Computed values

monoclinic RbLuBeF<sub>6</sub> [P2<sub>1</sub>/m], temp. 600 K by r²SCAN → lattice thermal conductivity (a) 1.2 W/(m K), lattice thermal conductivity (b) 1.6 W/(m K), lattice thermal conductivity (c) 1.2 W/(m K)
moganite (SiO<sub>2</sub>) [C2/c], temp. 300 K by r²SCAN → lattice thermal conductivity 5.9 W/(m K), isotopically pure lattice thermal conductivity 5.9 W/(m K), lattice thermal conductivity in 100 nm grains 4.7 W/(m K), lattice thermal diffusivity 3.1 mm²/s, isochoric heat capacity 1.93 MJ/(m³ K), heat capacity weighted anharmonic linewidth percent of frequency 1.8; vs lab value: SiO2 (amorphous, vitreous silica): thermal conductivity 1.4 W/(m K) (298 K)
wurtzite-derived MgGeN<sub>2</sub>, temp. 600 K by r²SCAN → lattice thermal conductivity (a) 27 W/(m K), lattice thermal conductivity (b) 28 W/(m K), lattice thermal conductivity (c) 29 W/(m K)
rhombohedral Y<sub>6</sub>IrO<sub>12</sub> [R-3], temp. 300 K by r²SCAN → lattice thermal conductivity (a) 5.0 W/(m K), lattice thermal conductivity (b) 5.0 W/(m K), lattice thermal conductivity (c) 6.4 W/(m K)
L10 MnPt, temp. 600 K by r²SCAN (remark: metallic, and in good metals electrons carry most of the heat; by PBEsol, their part is 67 W/(m K) at 300 K; the lattice part leaves out scattering by electrons, so may be too high) → lattice thermal conductivity 5.1 W/(m K), isotopically pure lattice thermal conductivity 5.1 W/(m K), lattice thermal conductivity in 100 nm grains 3.8 W/(m K), lattice thermal diffusivity 1.8 mm²/s, isochoric heat capacity 2.78 MJ/(m³ K), heat capacity weighted anharmonic linewidth percent of frequency 2.2
orthorhombic CuCrGeS<sub>4</sub> [Imma], temp. 600 K by r²SCAN → lattice thermal conductivity 4.3 W/(m K), isotopically pure lattice thermal conductivity 4.3 W/(m K), lattice thermal conductivity in 100 nm grains 2.6 W/(m K), lattice thermal diffusivity 1.9 mm²/s, isochoric heat capacity 2.30 MJ/(m³ K), heat capacity weighted anharmonic linewidth percent of frequency 3.2
hexagonal Mg<sub>9</sub>Si<sub>5</sub> [P6<sub>3</sub>/m], temp. 600 K by r²SCAN → lattice thermal conductivity (a) 1.5 W/(m K), lattice thermal conductivity (b) 1.5 W/(m K), lattice thermal conductivity (c) 1.5 W/(m K)
monoclinic Li<sub>2</sub>AlO(BO<sub>3</sub>) [P2<sub>1</sub>/c], temp. 300 K by r²SCAN → lattice thermal conductivity 7.8 W/(m K), isotopically pure lattice thermal conductivity 7.9 W/(m K), lattice thermal conductivity in 100 nm grains 5.0 W/(m K), lattice thermal diffusivity 3.1 mm²/s, isochoric heat capacity 2.55 MJ/(m³ K), heat capacity weighted anharmonic linewidth percent of frequency 2.1
tetragonal AgInGeTe<sub>4</sub> [I-4], temp. 300 K by r2SCAN+rVV10 → lattice thermal conductivity (a) 2.4 W/(m K), lattice thermal conductivity (b) 2.4 W/(m K), lattice thermal conductivity (c) 1.9 W/(m K)
rhombohedral GeSe [R-3m], temp. 300 K by r2SCAN+rVV10 → lattice thermal conductivity (a) 7.7 W/(m K), lattice thermal conductivity (b) 7.7 W/(m K), lattice thermal conductivity (c) 1.1 W/(m K); vs lab value: GeSe (Pnma): thermal conductivity 2.2 W/(m K) (polycrystal, 300 K), thermal conductivity 1.8 W/(m K) (polycrystal, 300 K)
monoclinic AgZnPdF<sub>6</sub> [C2/c], temp. 300 K by r²SCAN → lattice thermal conductivity (a) 1.6 W/(m K), lattice thermal conductivity (b) 1.8 W/(m K), lattice thermal conductivity (c) 0.89 W/(m K)
hexagonal Cs<sub>3</sub>Nb<sub>2</sub>Cl<sub>9</sub> [P6<sub>3</sub>/mmc], temp. 300 K by r2SCAN+rVV10 → lattice thermal conductivity (a) 0.57 W/(m K), lattice thermal conductivity (b) 0.57 W/(m K), lattice thermal conductivity (c) 0.56 W/(m K)
orthorhombic BaDy<sub>2</sub>CuO<sub>5</sub> [Pnma], temp. 600 K by r²SCAN → lattice thermal conductivity (a) 2.3 W/(m K), lattice thermal conductivity (b) 2.6 W/(m K), lattice thermal conductivity (c) 2.0 W/(m K)
sapphire (Al<sub>2</sub>O<sub>3</sub>), temp. 600 K by r²SCAN → lattice thermal conductivity (a) 15 W/(m K), lattice thermal conductivity (b) 15 W/(m K), lattice thermal conductivity (c) 16 W/(m K)
rhombohedral Zr<sub>2</sub>Al<sub>4</sub>C<sub>5</sub> [R-3m], temp. 600 K by r²SCAN (remark: metallic, and in good metals electrons carry most of the heat; by r2SCAN, their part is 13 W/(m K) at 300 K; the lattice part leaves out scattering by electrons, so may be too high) → lattice thermal conductivity 10 W/(m K), isotopically pure lattice thermal conductivity 10 W/(m K), lattice thermal conductivity in 100 nm grains 8.0 W/(m K), lattice thermal diffusivity 3.3 mm²/s, isochoric heat capacity 3.10 MJ/(m³ K), heat capacity weighted anharmonic linewidth percent of frequency 1.8
CdSe [P63/m], at 300 K by r2SCAN+rVV10 → lattice thermal conductivity 0.90 W/(m K), isotopically pure lattice thermal conductivity 0.91 W/(m K), lattice thermal conductivity in 100 nm grains 0.71 W/(m K), lattice thermal diffusivity 0.79 mm²/s, isochoric heat capacity 1.15 MJ/(m³ K), heat capacity weighted anharmonic linewidth percent of frequency 4.0; vs lab value: CdSe (P63mc): thermal conductivity 9 W/(m K) (300 K, approximate)
monoclinic Bi<sub>4</sub>O<sub>3</sub>(BO<sub>3</sub>)<sub>2</sub> [P2<sub>1</sub>/c], temp. 300 K by r²SCAN → lattice thermal conductivity (a) 0.96 W/(m K), lattice thermal conductivity (b) 1.0 W/(m K), lattice thermal conductivity (c) 0.93 W/(m K)
rhombohedral CaCrTi(PO<sub>4</sub>)<sub>3</sub> [R3c], temp. 300 K by r2SCAN+U → lattice thermal conductivity (a) 1.9 W/(m K), lattice thermal conductivity (b) 1.9 W/(m K), lattice thermal conductivity (c) 1.9 W/(m K)
SrCaZnSb2 [Cmc21], at 300 K by r2SCAN+rVV10 → lattice thermal conductivity (a) 2.6 W/(m K), lattice thermal conductivity (b) 1.6 W/(m K), lattice thermal conductivity (c) 1.3 W/(m K)
orthorhombic PdPS [Pbcn], temp. 600 K by r2SCAN+rVV10 → lattice thermal conductivity 10 W/(m K), isotopically pure lattice thermal conductivity 10 W/(m K), lattice thermal conductivity in 100 nm grains 5.7 W/(m K), lattice thermal diffusivity 4.6 mm²/s, isochoric heat capacity 2.19 MJ/(m³ K), heat capacity weighted anharmonic linewidth percent of frequency 1.4
triclinic Ba<sub>3</sub>SrSb<sub>2</sub>O<sub>9</sub> [P-1], temp. 300 K by r²SCAN → lattice thermal conductivity (a) 0.76 W/(m K), lattice thermal conductivity (b) 0.80 W/(m K), lattice thermal conductivity (c) 0.81 W/(m K)
orthorhombic BaGdCuTe<sub>3</sub> [Cmcm], temp. 300 K by r2SCAN+rVV10 → lattice thermal conductivity (a) 2.4 W/(m K), lattice thermal conductivity (b) 0.94 W/(m K), lattice thermal conductivity (c) 1.3 W/(m K)
tetragonal PbPdF<sub>4</sub> [I4/mcm], temp. 300 K by r²SCAN → lattice thermal conductivity (a) 1.7 W/(m K), lattice thermal conductivity (b) 1.7 W/(m K), lattice thermal conductivity (c) 2.3 W/(m K)
lithium aluminum diselenide [Pna2_1], 600 K by r²SCAN → lattice thermal conductivity (a) 4.1 W/(m K), lattice thermal conductivity (b) 3.8 W/(m K), lattice thermal conductivity (c) 4.5 W/(m K)
tetragonal GeO<sub>2</sub>, temp. 300 K by r²SCAN → lattice thermal conductivity 47 W/(m K), isotopically pure lattice thermal conductivity 49 W/(m K), lattice thermal conductivity in 100 nm grains 26 W/(m K), lattice thermal diffusivity 15 mm²/s, isochoric heat capacity 3.01 MJ/(m³ K), heat capacity weighted anharmonic linewidth percent of frequency 0.85; vs lab value: GeO2 (P42/mnm): thermal conductivity 52.9 W/(m K) (film, 1100 nm, along c, 300 K, time-domain thermoreflectance)